PBEsol predicts that GaCa$_5$ (P4/mmm) has a density of states within about 0.2 eV of the Fermi energy of 0.962 states/eV per atom, a Hill-averaged shear modulus G$_H$ of 13.68 GPa, an E$_{Hill}$ of 34.19 GPa, a c$_{11}$ of 45.51 GPa, a c$_{12}$ of 6.40 GPa and a c$_{13}$ of 18.18 GPa. LDA predicts that Li$_2$SiO$_3$ (Cmc2$_1$) has an atomic volume of 9.6 A^3/atom. Experiment gives it a volume of 9.84 Å³/atom (diffraction). r2SCAN predicts that Zr$_2$O$_9$As$_2$ (C2/m) (T = 300 K) has a phononic part of the thermal conductivity of 3.4 W m-1 K-1, an isotopically pure lattice thermal conductivity of 3.4 W m-1 K-1, a lattice thermal conductivity κ$_L$ for 100 nm grains of 2.8 W m-1 K-1, a phonon thermal diffusivity of 1.6 mm²/s, a heat capacity at constant volume (C$_v$) of 2.10 MJ/(m³ K) and an anharmonic phonon line width in % of frequency (heat-capacity-weighted average) of 2.7. r2SCAN predicts that Al$_3$AgSr (Cmcm) has an optical absorption per unit volume of a small spherical particle in water between 400 and 700 nm of 16 μm²/μm³ and an optical absorption per unit volume of a small spherical particle in water between 700 and 1350 nm of 6.3 μm²/μm³.